DFT results

Task: estimate the r2SCAN result for Al2Ir2Mn3Ti [No. 115].
Answer: mean atomic volume 14.1 Å^3/atom

Task: estimate the PBEsol result for hexagonal LiO [No. 194] (-0.8% (0001) biaxial strain).
Answer: mean atomic volume 7.9 Å^3/atom
Experiment gives unstrained LiO (P63/mmc) a volume of 8.47 Å³/atom (diffraction).